| compound | symmetry | system | theory | remark | net magnetization [Bohr magnetons per atom] | observed |
|---|---|---|---|---|---|---|
| ScGeO | P4/nmm | - | DFT-r2SCAN | - | 0.00 | - |
| Zn2In3MnS8 | R-3m | - | DFT-r2SCAN | - | 0.29 | - |
| Mn2InPaO6 | R3 | - | r2SCAN+U | - | 0.00 | - |
| CoHfSnO6 | P21212 | - | r2SCAN+U+rVV10 | - | 0.00 | - |
| Ba6Hf4O13 | P4/mmm | - | DFT-r2SCAN | - | 0.00 | - |
| Ga4As4H4ICl3 | Pm | - | r2SCAN+rVV10 | - | 0.00 | - |
| HgSc2F6 | Fd-3m | - | r2SCAN+rVV10 | - | 0.00 | - |
| Mg7Ga | P-6m2 | - | DFT-r2SCAN | - | 0.00 | - |
| ErZrBi | P4/nmm | at 1.5 GPa | r2SCAN+SOC | - | 0.92 | - |
| La2FeGe3 | Fmmm | - | DFT-r2SCAN | - | 0.00 | - |
| TlAuSe2 | P4/mbm | - | DFT-r2SCAN | - | 0.00 | - |
| EuHP4O12 | P-1 | - | DFT-r2SCAN | - | 0.33 | - |
| RbAuUSe3 | Cmcm | - | r2SCAN+rVV10 | - | 0.33 | - |
| indium oxyhydroxide | Pmn21 | - | r2SCAN+rVV10 | - | 0.00 | - |
| Cr2MoCo | Fm-3m | - | AM05 | doubtful | 0.74 | - |
| SrAlF6 | Fm-3m | - | DFT-r2SCAN | - | 0.12 | - |
| ordered Hf0.5Ti0.5FeIrAl | P-4m2 | - | DFT-r2SCAN | - | 0.00 | - |
| Ca5Sb2Te2 | C2/m | - | DFT-r2SCAN | - | 0.00 | - |
| CrNb3S6 | P6322 | - | DFT-r2SCAN | - | 0.30 | saturation moment per atom 0.29 μB (sqrt3 x sqrt3 Cr-intercalated 2H-NbS2, 4.2 K, M(H) magnetometry) |
| Bi4TeS5 | P-3m1 | - | r2SCAN+rVV10 | - | 0.00 | - |
| Ti2Co | I4/mmm | at 2 GPa | DFT (LDA) | - | 0.00 | - |
| Ti2Mn | I4/mmm | - | DFT-r2SCAN | - | 0.38 | - |
| Nb3Re2Sb2 | I4/mmm | - | DFT-r2SCAN | - | 0.00 | - |
| Cr2P5O15 | P2/c | - | r2SCAN+U | - | 0.32 | - |
| Li2EuGeS4 | I-42m | +1.5% biaxial strain in the (100) plane | DFT-r2SCAN | - | 0.88 | - |
| MnCo4Ge6 | I-42m | - | DFT-r2SCAN | - | 0.45 | - |
| ordered ScGa2.5Al0.5O6 | P21 | - | DFT-r2SCAN | - | 0.00 | - |
| 2-manganese tetraphosphide | P-1 | - | DFT (LDA) | - | 0.00 | - |
| Na2BaMn(PO4)2 | P-3m1 | - | r2SCAN+U | - | 0.00 | - |
| Na3Ba4AgTe4F4 | P-42m | - | r2SCAN+rVV10 | - | 0.00 | - |
| V5Mo4Au | P4/mmm | - | DFT-r2SCAN | - | 0.20 | - |
| K3Fe2Cl9 | P-3m1 | - | r2SCAN+U+rVV10 | - | 0.00 | - |